Ba₂Ce₂O₅ (barium cerium oxide) (No. 12) | r2SCAN+U | computed bandgap energy: 0.67 eV
C₁₄H₁₂Br₂O₂ (No. 2) | r2SCAN+rVV10 | computed bandgap energy: 2.64 eV
FeB-type TiSi (No. 62), sheared by +3.6% between the [001] and [100] axes | HSE06 | computed bandgap energy: 0.00 eV [experimental value: unstrained TiSi (Pnma): band gap = 0 eV (metallic, no gap)]
LaBN₂ (No. 2) | DD-r2SCANH with spin-orbit coupling | computed bandgap energy: 3.53 eV
MgGa₂O₄ (magnesium gallium oxide) (No. 91) | GW (G0W0 from r2SCAN) | computed bandgap energy: 5.67 eV
Sc₄AuCuAgCd (No. 166), SL with (m, n) = (2, 2) | HSE06 | computed bandgap energy: 0.00 eV
Rb₂KWO₃F₃ (No. 42) | HSE06 | computed bandgap energy: 4.94 eV
Ni₂SnSb (nickel tin antimonide) (No. 187), under biaxial strain of -1.2% in the (0001) plane | LAK | computed bandgap energy: 0.00 eV
RbKCaSnO₄ (No. 10), under biaxial strain of -1.5% in the (001) plane | PBEsol+D3 | computed bandgap energy: 2.23 eV
Ca₄PbSn intermetallic (No. 123) | HSE06 | computed bandgap energy: 0.93 eV
Ag₂CoCr₂S₆ (silver cobalt chromium sulfide) (No. 12) | HSE06 | computed bandgap energy: 0.00 eV
BaSrAlGa₃O₈ (No. 143) | evGW@r2SCAN | computed bandgap energy: 6.31 eV
InGaAl₂N₄ (indium gallium aluminum nitride) (No. 160) | HSE12s | computed bandgap energy: 2.34 eV
Lu₃CuO₅ (lutetium copper oxide) (No. 148) | r²SCAN | computed bandgap energy: 0.87 eV
Bi₃O₅ (bismuth oxide) (No. 2) | HSE06 | computed bandgap energy: 2.19 eV
Ba2YAlO5 (P21/c) | HSE06 | computed bandgap energy: 5.37 eV
zinc-blende CuBr, r²SCAN-relaxed geometry | r2SCANh | computed bandgap energy: 1.80 eV [experimental value: band gap = 2.91 eV (γ, 298 K, direct)]
La₁₂Cu₅Al intermetallic (No. 71) | r²SCAN | computed bandgap energy: 0.00 eV
Ga₃As₂Sb (No. 164), in the unit cell of In₃As₂Sb | SCAN | computed bandgap energy: 0.00 eV
CrWO3 (P21/c) | HSE06 | computed bandgap energy: 1.29 eV
Np₂SnF₁₁ (neptunium tin fluoride) (No. 72) | r2SCAN+U | computed bandgap energy: 0.00 eV
chalcopyrite CdGeP2 (I-42d), on the r2SCAN structure | HSE06, changed by as much as spin-orbit coupling changes the semilocal one | computed bandgap energy: 1.67 eV [experimental value: band gap = 1.8 eV]
SnS₂ (tin sulfide) (No. 61) | revM06 | computed bandgap energy: 2.48 eV [experimental value: SnS2 (P-3m1): band gap = 2.2 eV (n-type)]
KAgCo₂Cl₆ (potassium silver cobalt chloride) (No. 15) | r2SCAN+U+rVV10 | computed bandgap energy: 2.36 eV
Li₂Co₁₂Ni₇ intermetallic (No. 174) | r²SCAN | computed bandgap energy: 0.00 eV
La₃FeO₆ (lanthanum iron oxide) (No. 36) | HSE06 | computed bandgap energy: 4.29 eV
FePt₆Cu intermetallic (No. 139) | BEEF-vdW | computed bandgap energy: 0.00 eV
CrSiTe₃ (No. 148), +1.6% [11̄00] uniaxial strain | rVV10 | computed bandgap energy: 0.38 eV [experimental value: unstrained CrSiTe3 (layered rhombohedral R-3): band gap = 0.4 eV (single crystal, 300 K, UV-visible absorption)]
Ca₃Mg₂Cu₂As₄ (calcium magnesium copper arsenide) (No. 164) | PBE0 | computed bandgap energy: 1.63 eV
Ni12CuZn3 (P4/mmm) | r²SCAN | computed bandgap energy: 0.00 eV
C8H6ClN3O2S4 (P-1) | HSE06 | computed bandgap energy: 2.13 eV
Ti2GaO (P63/mmc) | HSE06 | computed bandgap energy: 0.00 eV